DFT results

orthorhombic Ca₃Zn(100) surface (Pnma, No. 62), 7.9 Å thin film by N12 => average DOS within approximately ±0.2 eV of the Fermi level 1.116 states/eV per atom
CsBi2Br7 (P-1), holes by r2SCAN + spin-orbit coupling (remark: The holes are so heavy that they may hop rather than move in bands, which the calculation assumes) => Seebeck coefficient (1e+18 cm⁻³ doping, 300 K) 703 μV/K, Seebeck coefficient (1e+19 cm⁻³ doping, 300 K) 504 μV/K, Seebeck coefficient (1e+20 cm⁻³ doping, 300 K) 308 μV/K, Seebeck coefficient (1e+21 cm⁻³ doping, 300 K) 122 μV/K
Sr2NiRhO5 (Cc) by r2SCAN+U shifted to the HSE06 gap => theoretical onset energy in excess of the band gap Eg 0.17 eV, E_onset (direct absorption, α = 10/μm) 1.09 eV, direct optical absorption coefficient α at λ = 589 nm 5.9 per μm, maximum theoretical PV efficiency for a 0.5-micrometer-thick absorber (direct absorption only) 25.8 %
orthorhombic Ba₃Sr₅Mg (Imm2, No. 44) by r2SCAN meta-GGA => average DOS within approximately ±0.2 eV of the Fermi level 1.057 states/eV per atom
amorphous Si51B36Al13 oxide by r2SCAN+rVV10 (remark: a learned potential made the glass; the cells have voids) => specific heat capacity in the harmonic approximation at 100 K 0.284 kJ/(kg K), specific heat capacity in the harmonic approximation at 150 K 0.438 kJ/(kg K), specific heat capacity in the harmonic approximation at 200 K 0.571 kJ/(kg K), specific heat capacity in the harmonic approximation at 250 K 0.686 kJ/(kg K), specific heat capacity in the harmonic approximation at 300 K 0.784 kJ/(kg K), specific heat capacity in the harmonic approximation at 400 K 0.937 kJ/(kg K)
rhombohedral Bi₂Se₂Te (R3m, No. 160) by r2SCAN+D4 => volume per atom 31.1 A^3/atom [experiment: Bi2Se2Te (R-3m): volume 29.43 Å³/atom (diffraction)]
santarosaite (CuB₂O₄), double counting: following, bands: r2scan, kelvin: 600 by r2SCAN+DMFT at 600 K => minimum of the magnetic-ion character at the VBM and at the CBM (DMFT, 0 if gapless or if the gap is set by a wide band) 44 %
Mo₂GaC MAX phase (P6₃/mmc, No. 194) by r2SCAN meta-GGA => pressure dependence ∂νi/∂P of the highest-frequency vibration 5.2 cm-1/GPa, γi of the highest-frequency mode 1.71, modulus of volume elasticity 202 GPa
K2Na2ZnAs2 (R-3m) by r2SCAN+rVV10 shifted to the HSE06 gap => theoretical onset energy in excess of the band gap Eg 0.65 eV, E_onset (direct absorption, α = 10/μm) 2.78 eV, direct optical absorption coefficient α at λ = 589 nm 3.4 per μm, maximum theoretical PV efficiency for a 0.5-micrometer-thick absorber (direct absorption only) 16.4 %
quartz-type BAsO₄ (P3₁21, No. 152) by r2SCAN meta-GGA => energy separation ΔE to the next valence band 0.00 eV
hexagonal Mg₃PtAl₃Sn₂ (P-62m, No. 189) by r2SCAN meta-GGA => B0 72 GPa
triclinic SiGeO₄ (P1, No. 1), at 4 gigapascals by rigid-ion Morse (force field) => volume per atom 12.0 A^3/atom
tetragonal Hf₂Ni₉Zn (P4/mmm, No. 123) by r2SCAN meta-GGA => absolute value of the nuclear quadrupole coupling constant of zinc 0.400 MHz, Zn NQR frequency ν_NQR (highest line) 0.120 MHz
monoclinic SeS (C2, No. 5) by r2SCAN and r2SCAN+rVV10 => high-frequency dielectric constant 6.64, ionic dielectric constant 0.15, refraction index 2.58, optical anisotropy Δn 0.668, electronic zero-frequency reflectivity R(0) 0.194, electronic polarizability 8.46 Å³ per formula unit
triclinic C₂₂H₂₄N₄O₄Zn (P-1, No. 2) by r2SCAN meta-GGA => r2SCAN band gap before spin-orbit correction 1.49 eV
Si9C (R3m) by SevenNet-l3i5 (machine-learned potential) => volume per atom 18.5 A^3/atom
cubic Na₉Tl₃Bi₄ (Pm-3m, No. 221) by r2SCAN+rVV10 => B0 26 GPa
monoclinic Ge₅TeSe₄ (C2/m, No. 12) by r2SCAN meta-GGA => hull distance 104 meV atom⁻¹, cohesion energy 3.28 eV per atom, density ρ 5.78 g cm⁻³, formation energy per atom including spin-orbit coupling -0.096 eV per atom
B3 BeTe, silver at the beryllium position by r2SCAN, against HSE06's band edges => acceptor level position above Ev 0.37 eV, depth of the defect's deepest level from the nearer band edge 0.37 eV
cubic KNa₄Ag₃F₁₂ (Im-3, No. 204) by r2SCAN meta-GGA => magnetic transition temperature from mean-field theory (MFT) 1.2 K, ΘCW 1.2 K, magnon bandwidth 1.4 meV
tetragonal CaZr₄Pd₅ (P4/mmm, No. 123) by r2SCAN meta-GGA => shear modulus 29.5 GPa, Young's modulus E 80.9 GPa, Poisson's ratio 0.37, density ρ 7.98 g cm⁻³, bulk modulus B 107 GPa, universal anisotropy index (5G_V/GR + KV/KR − 6) 0.19
AgAu9Sn2 (P-1) by r2SCAN meta-GGA => ΔEf 0.02 eV per atom
TiIn (P21/m) by PBEsol+DMFT => largest local d moment surviving at long times in the paramagnet 0.467 μB, largest unscreened (instantaneous) d-shell local moment 1.720 μB, quasiparticle mass renormalisation 1.458
orthorhombic Mg₂BiPO₆ (Cmcm, No. 63) by HSE06 hybrid DFT => theoretical VBM–CBM gap 5.11 eV